DFT results

Al2SrS4 in Cccm / PBEsol ΔSCF, scaled to measurement / estimated energy of the first Ce³⁺ 4f–5d absorption band: 3.28 eV
HfAl3ScY2CaO12 in Ibca / PBEsol ΔSCF, scaled to measurement / estimated energy of the first Ce³⁺ 4f–5d absorption band: 2.91 eV